We ran r2SCAN on LaAu2Zn (space group #62) and found that its hyperbolic spectral bandwidth Δ(ħω) is 0.00 eV and its avg. Im ε_inter for λ from 800 to 2500 nm is 50.
We ran r²SCAN+rVV10 shifted to the HSE06 gap on AgCuCl4 (space group #15) and found that its calculated onset energy in excess of the band gap Eg is 0.07 eV, its direct optical absorption onset E_onset at 10 μm⁻¹ is 1.60 eV and its theoretical maximum power conversion efficiency of a 0.5 μm thick solar cell from direct absorption is 28.9 %.
When B2 PdCu (space group #221) is calculated with LDA, the average volume per atom is 12.6 Å3/atom. In experiments on PdCu (Pm-3m), the volume is 13.34 Å³/atom (diffraction).
We ran HSE06 on the gold interstitial in amorphous Ta28.57O71.43 (at.%) (remark: this method missed its lab check; a learned potential made the glass) and found that its std. dev. over sites, vertical level vs. VBM, +3 → +2 is 0.28 eV, its std. dev. over sites, vertical level vs. VBM, +2 → +1 is 0.33 eV, its std. dev. over sites, vertical level vs. VBM, +1 → +2 is 0.27 eV, its std. dev. over sites, vertical level vs. VBM, 0 → +1 is 0.41 eV, its std. dev. over sites, vertical level vs. VBM, 0 → -1 is 0.33 eV and its std. dev. over sites, vertical level vs. VBM, -1 → 0 is 0.50 eV.
We ran r²SCAN+rVV10 on CdGa4Sb4Se (space group #160) and found that its bulk modulus is 55 GPa.
When K2Ti(IO3)6 (space group #148) is calculated with r2SCAN, the electric field gradient Vzz at K is 1.38 ×10²¹ V/m², the EFG asymmetry (K) is 0.00, the absolute value of eQV_zz/h at the potassium nucleus is 2.01 MHz, the highest K NQR frequency is 1.01 MHz, the electric field gradient Vzz at Ti is -0.28 ×10²¹ V/m² and the EFG asymmetry (Ti) is 0.00.
When SbSiTe3 (space group R-3) is calculated with r2SCAN, the bulk modulus is 17 GPa.
When Y2GeO5 (space group #14) is calculated with r2SCAN, the nearest-neighbour bond length d(Ge–O) is 1.73 angstrom and the nearest-neighbour bond length d(Y–O) is 2.22 angstrom.
When a lithium-on-strontium substitution in Sr4Ta2O9 (space group #176) (site 4f at 1/3 2/3 0.14, in the growth that favours it most) is calculated with r²SCAN with HSE06 band edges (remark: further charges may be stable), the defect formation energy E^f for a mid-gap Fermi level is 0.68 eV.
When p-type carriers in Pb4Zr3TiO12 (space group #8) is calculated with HSE06+SOC, the (S²σ/τ)_max at room temperature subject to abs(S) ≥ 100 μV/K is 11 ×10¹⁰ W/(m K² s).
We ran r2SCAN on SrNiGe3 (space group #107) and found that its reflectance dip wavelength is 670 nm and its reflectivity at the bottom of the spectral dip is 51 %.
When Hg2CdTe2Se (space group #36) is calculated with r2SCAN, the bulk modulus is 43 GPa.